Task: estimate the PBE0 result for C2 Cs2 F2 O6 Pb3 Po1 (R3m).
Answer: V/N 23 A^3/atom

Task: estimate the OFR2 result for hexagonal molybdenum phosphide (+1% biaxial strain in the (0001) plane).
Answer: V/N 15 A^3/atom
In experiments on unstrained MoP (P-6m2), the volume is 14.35 Å³/atom (diffraction).

Q: What does r²SCAN give for F47 La6 Zr8 (C2)?
A: The V/N is 16 A^3/atom.

Q: What does vdW-DF3-opt2 give for rock-salt barium selenide?
A: The V/N is 36 A^3/atom.
Experiment gives it a volume of 35.94 Å³/atom (diffraction).

Task: estimate the rVV10 result for W3MoS3Se5 (P3m1) (+1% biaxial strain in the (0001) plane).
Answer: V/N 21 A^3/atom

Task: estimate the r²SCAN result for CoNi2Ga2Ge (Cmmm).
Answer: V/N 14 A^3/atom

Task: estimate the OFR2 result for Hf3 Sb2 (R-3m).
Answer: V/N 23 A^3/atom

Q: What does r2SCAN+rVV10 give for As1 Ge1 S2 Th4 (P2/m)?
A: The V/N is 25 A^3/atom.

Task: estimate the r²SCAN result for La5 O7 S6 V3 (Pmmn).
Answer: V/N 17 A^3/atom

Task: estimate the r²SCAN result for Cu1 Mg1 Sb4 Sn2 (I-4).
Answer: V/N 32 A^3/atom

Q: What does TPSS give for double perovskite Ba2ScTaO6 (Fm-3m)?
A: The V/N is 14 A^3/atom.

Task: estimate the r²SCAN result for C3 Ge1 Mo3 Sn1 (Amm2).
Answer: V/N 16 A^3/atom